{"formula": "CaAsS3", "sg": "P2_1/c, no. 14", "xc": "r²SCAN", "volume [Å³ per atom]": 23.5}
{"formula": "C4Br4S3", "sg": "P-1, no. 2", "xc": "HSE06+D3(BJ)", "volume [Å³ per atom]": 22.5}
{"formula": "ordered Si0.5Ge0.5", "sg": "Fmmm, no. 69", "case": "pressurized to 3 GPa", "xc": "HSE06", "volume [Å³ per atom]": 21.8}
{"formula": "CaMgO4", "sg": "R-3, no. 148", "case": "P-1 configuration, 50% heteroatomic pairs", "xc": "PBEsol", "volume [Å³ per atom]": 11.2}
{"formula": "AgMo3O6(PO4)2", "sg": "P21/m", "xc": "r2SCAN+U", "volume [Å³ per atom]": 12.8, "measured": "volume 12.81 Å³/atom (diffraction)"}
{"formula": "Hf3GeCN", "sg": "P-3m1, no. 164", "xc": "r²SCAN", "volume [Å³ per atom]": 14.3}
{"formula": "Sr4Zn2Sb3P", "sg": "Cm", "xc": "r²SCAN", "volume [Å³ per atom]": 30.3}
{"formula": "V3Pt5", "sg": "Amm2, no. 38", "xc": "r²SCAN", "volume [Å³ per atom]": 14.3}
{"formula": "SrGa2Si2O8", "sg": "C2/c, no. 15", "xc": "r²SCAN", "volume [Å³ per atom]": 14.1, "measured": "volume 13.97 Å³/atom (diffraction)"}
{"formula": "RhCu", "sg": "I4_1/amd, no. 141", "xc": "r²SCAN", "volume [Å³ per atom]": 12.7}
{"formula": "Cu2CdSiSeS3", "sg": "Cm, no. 8", "xc": "r²SCAN", "volume [Å³ per atom]": 19.9}
{"formula": "InCrF6", "sg": "C2/m, no. 12", "xc": "r2SCAN+U+rVV10", "volume [Å³ per atom]": 12.5}
{"formula": "In4BP2Sb3", "sg": "C2, no. 5", "xc": "PBEsol", "volume [Å³ per atom]": 22.1}
{"formula": "C12H22N4O10", "sg": "P-1, no. 2", "xc": "r2SCAN+rVV10", "volume [Å³ per atom]": 8.4, "measured": "volume 8.86 Å³/atom (200 K, diffraction)"}
{"formula": "Rb3K3NiBr8", "sg": "R-3m, no. 166", "xc": "r2SCAN+U+rVV10", "volume [Å³ per atom]": 37.7}
{"formula": "SmPaO4", "sg": "I4_1/amd, no. 141", "case": "treated as non-magnetic", "xc": "r²SCAN", "volume [Å³ per atom]": 13.3}
{"formula": "Rh4Ir3Zn", "sg": "C2/m", "xc": "r²SCAN", "volume [Å³ per atom]": 13.8}
{"formula": "rubidium lead trichloride", "sg": "Cm, no. 8", "xc": "r2SCAN+rVV10", "volume [Å³ per atom]": 33.0}
{"formula": "CaGe4O9", "sg": "C2, no. 5", "xc": "r2SCAN+rVV10", "volume [Å³ per atom]": 12.0}
{"formula": "Mo3Al2GaSb3", "sg": "Fmm2, no. 42", "xc": "vdW-DF", "volume [Å³ per atom]": 18.5}
{"formula": "YHfP2", "sg": "C2/m, no. 12", "xc": "PET-MAD-S 1.6 (machine-learned potential)", "volume [Å³ per atom]": 20.1}
{"formula": "V4Ir2CN", "sg": "P-3m1, no. 164", "xc": "r²SCAN", "volume [Å³ per atom]": 11.3}
{"formula": "ScAgAl", "sg": "P-6m2, no. 187", "xc": "HSE06", "volume [Å³ per atom]": 19.0}
{"formula": "fcc lanthanum", "sg": "Fm-3m, no. 225", "xc": "r²SCAN", "volume [Å³ per atom]": 37.0, "measured": "volume 37.13 Å³/atom (diffraction)"}